* ilmenite-type CuVO₃ (R3̄, No. 148): r2SCAN+rVV10 cell volume per atom 10 Å³ per atom
* monoclinic Ag₅Pb₂O₆ (Cm, No. 8): r2SCAN cell volume per atom 17 Å³ per atom; vs measured: Ag5Pb2O6 (P-31m): volume = 15.03 Å³/atom (diffraction)
* monoclinic SrAl₂H₈ (C2/m, No. 12): HSE06 cell volume per atom 12 Å³ per atom
* orthorhombic GdMoN₂S (Cmcm, No. 63): PBE cell volume per atom 15 Å³ per atom